* Rb<sub>2</sub>LiVO<sub>4</sub> in Cmc2<sub>1</sub>: r²SCAN bulk elastic modulus 38 GPa
* SrYAu<sub>2</sub>Ga<sub>4</sub> in Amm2: r²SCAN elastic constant C<sub>11</sub> 133 GPa, elastic constant C<sub>12</sub> 68.8 GPa, elastic constant C<sub>13</sub> 34.0 GPa, elastic constant C<sub>22</sub> 150 GPa, elastic constant C<sub>23</sub> 48.0 GPa, elastic constant C<sub>33</sub> 162 GPa
* Y3GaAl3 in Imm2: r²SCAN volume 22.9 A^3/atom
* rutile SnO2 in P42/mnm, Sb on Sn's site next to a vacancy of O: r²SCAN (3+/+) thermodynamic transition level above the valence band edge 0.69 eV
* U2OsC2 in I4/mmm, +1.2% biaxial strain in the (001) plane: PBEsol lattice constant a 3.453 Å, lattice constant c 12.27 Å, theoretical density 15.67 g/cc, avg. NN distance r<sub>NN</sub> 2.165 Å, shortest center-to-vertex distance in the C coordination polyhedron 2.106 Å, maximum first-shell C–neighbour separation r<sub>max</sub> 2.464 Å [expt.: unstrained U2OsC2 (filled MoSi2 type, I4/mmm): a = 3.46, c = 12.58 Å]
* gallium(III) sulfide in Cm: r²SCAN+rVV10 bulk elastic modulus 29 GPa [expt.: Ga2S3 (Cc): bulk modulus 47 GPa (powder, high-pressure X-ray diffraction)]
* monolayer MoSe2 on Al(111): r²SCAN+rVV10 unrelaxed work of separation W<sub>sep</sub> 0.416 J/m², interlayer distance 3.153 Å, contact work function 4.045 eV
* K<sub>2</sub>MnFeCl<sub>6</sub> in I4/m: r²SCAN+U formation energy relative to the convex hull 19 meV per atom, theoretical density 2.72 g/cc
* Ti<sub>3</sub>Zn<sub>3</sub>O in Fd-3m: r²SCAN avg. on-site spring constant k of Ti 157 N/m, avg. on-site spring constant k of Zn 130 N/m, avg. on-site spring constant k of O 182 N/m
* Ti<sub>2</sub>Ir<sub>9</sub>Zn in P4/mmm: r²SCAN ε′(633 nm) 7.5, dielectric loss factor ε″ at 633 nm wavelength 33
* Y<sub>16</sub>ZnSi<sub>11</sub> in P-4: r²SCAN largest local moment 0.19 Bohr magnetons, magnetic polarization J 0.00 T, abs((N_↑ − N_↓)/(N_↑ + N_↓)) at E<sub>F</sub> 0.00 %, magnetic energy difference ΔE = E<sub>other</sub> − E<sub>FM</sub> (lowest-energy other order) -12 meV per magnetic atom
* double perovskite Ca<sub>2</sub>CrSbO<sub>6</sub>: r²SCAN+U abs(m<sub>spin</sub>) on Cr (SOC) 2.44 Bohr magnetons, total spin moment (SOC included) 3.00 μB per formula unit
* ordered Sr<sub>0.5</sub>Ca<sub>0.5</sub>O in P4/mmm: HSE06 volume 15.6 A^3/atom
* silver indium sulfide in R-3m, CB electrons: r²SCAN + spin-orbit coupling (remark: The undoped crystal's own electrons and holes change the coefficient by 10 μV/K or more up to 10¹⁹ per cm³ at 600 K and up to 10²⁰ at 900 K, and the second set's often at heavier doping and lower temperature too. Those values hang on the gap, and on giving electrons and holes the same relaxation time. r2SCAN usually makes a gap too narrow. HSE06 gives these bands a gap of 0.90 eV) S (900 K, doping 1e+18 cm⁻³) -14 μV K⁻¹, S (900 K, doping 1e+19 cm⁻³) -64 μV K⁻¹, S (900 K, doping 1e+20 cm⁻³) -185 μV K⁻¹, S (900 K, doping 1e+21 cm⁻³) -62 μV K⁻¹
* NbIrCuIn in F-43m: r²SCAN elastic constant C<sub>11</sub> 202 GPa, elastic constant C<sub>12</sub> 194 GPa, elastic constant C<sub>44</sub> 85.7 GPa
* HfTiN in C2/m: r²SCAN ε′(633 nm) 2.6, dielectric loss factor ε″ at 633 nm wavelength 15
* La<sub>6</sub>Rh<sub>2</sub>In in C2/m: r²SCAN D(E<sub>F</sub>) 0.79 per eV per atom
* V<sub>3</sub>CrRh in C2/m: r²SCAN plasma energy 3.32 eV, root-mean-square Fermi velocity 2.57 ×10⁵ m/s, ρλ 12.9 ×10⁻¹⁶ Ω m², minimum plasma frequency 3.01 eV, ω<sub>p</sub>,max 3.55 eV, product of resistivity and electron mean free path along the most favourable axis 11.2 ×10⁻¹⁶ Ω m²
* CdGdPtGe<sub>2</sub> in F222: PBEsol average DOS within approximately ±0.4 eV of the Fermi level 0.686 states/eV per atom, degree of spin polarisation around E<sub>F</sub> -65.17 %, largest atomic spin magnetic moment 6.965 Bohr magnetons
* Hf<sub>2</sub>TiV<sub>6</sub>Mn<sub>3</sub> in Immm: r²SCAN+rVV10 formation enthalpy -0.01 eV atom⁻¹
* Ca<sub>4</sub>CuP<sub>3</sub> in P6<sub>3</sub>/mmc: r²SCAN (remark: without LO-TO splitting) top zone-centre optical mode 321 1/cm
* Sr<sub>5</sub>YSe<sub>6</sub> in C2/m: r²SCAN+rVV10 elastic constant C<sub>44</sub> 45.6 GPa, elastic constant C<sub>55</sub> 45.3 GPa, elastic constant C<sub>66</sub> 34.9 GPa, elastic constant C<sub>15</sub> -14.7 GPa, elastic constant C<sub>25</sub> 15.4 GPa, elastic constant C<sub>35</sub> 0.2 GPa
* RuIrNi<sub>2</sub>Al<sub>4</sub> in Pmm2: PBEsol+DMFT maximum long-time d-shell magnetic moment in the paramagnetic phase 0.098 Bohr magnetons, instantaneous d-shell moment (maximum over sites) 1.348 Bohr magnetons, quasiparticle mass enhancement 1.177
* Sc<sub>7</sub>S in Cmcm: r²SCAN Sc 3d PDOS at E<sub>F</sub> (states/eV/Sc atom) 0.74, S 3p PDOS at E<sub>F</sub> (states/eV/S atom) 0.040
* MgTl<sub>2</sub>Se<sub>4</sub> in R-3m: mTASK direction-averaged hole mass m<sub>h</sub> (harmonic mean) 1.885 m_0
* GeNF in Cmc2<sub>1</sub>: r²SCAN and r²SCAN+rVV10 max. EO coefficient r<sub>ij</sub> 3.31 pm/V, max. electro-optic FOM (n³r) 23.6 pm/V, max. EO figure of merit n³r/ε<sub>r</sub> (ε<sub>r</sub> parallel to the field) 2.96 pm/V
* cuspidine-type Nd<sub>4</sub>Ga<sub>2</sub>O<sub>9</sub>: r²SCAN (remark: 4f levels left out) formation energy relative to the convex hull 14 meV per atom, theoretical density 6.10 g/cc
* MgZn<sub>3</sub>S<sub>3</sub>Te in P3m1: PET-MAD-S 1.6 (machine-learned potential) elastic stiffness coefficient c<sub>44</sub> 22.72 GPa, ν<sub>VRH</sub> 0.310, polycrystalline longitudinal sound velocity 4.870 km s⁻¹, polycrystalline shear wave velocity 2.553 km s⁻¹, Debye temperature from elastic constants 301.1 K
* cesium strontium fluoride in P4/mbm, point defect Vac<sub>F</sub><sup>×</sup> (4-fold site), 40-atom cell: r²SCAN net spin magnetization integrated over the cell 1 Bohr magnetons, largest atomic spin magnetic moment 0.029 Bohr magnetons
* CaLaNiAu in Amm2: r²SCAN ε<sub>2</sub> at 3 eV excluding the intraband (Drude) term 10, ε<sub>2</sub> at 5 eV excluding the intraband (Drude) term 4.3
* Ba3PtAg in Cmmm: r²SCAN formation enthalpy -0.47 eV atom⁻¹
* LaFeZn<sub>11</sub> in C2/m: r²SCAN average Bader charge of La 1.38 e, average Bader charge of Fe 0.00 e, average Bader charge of Zn -0.13 e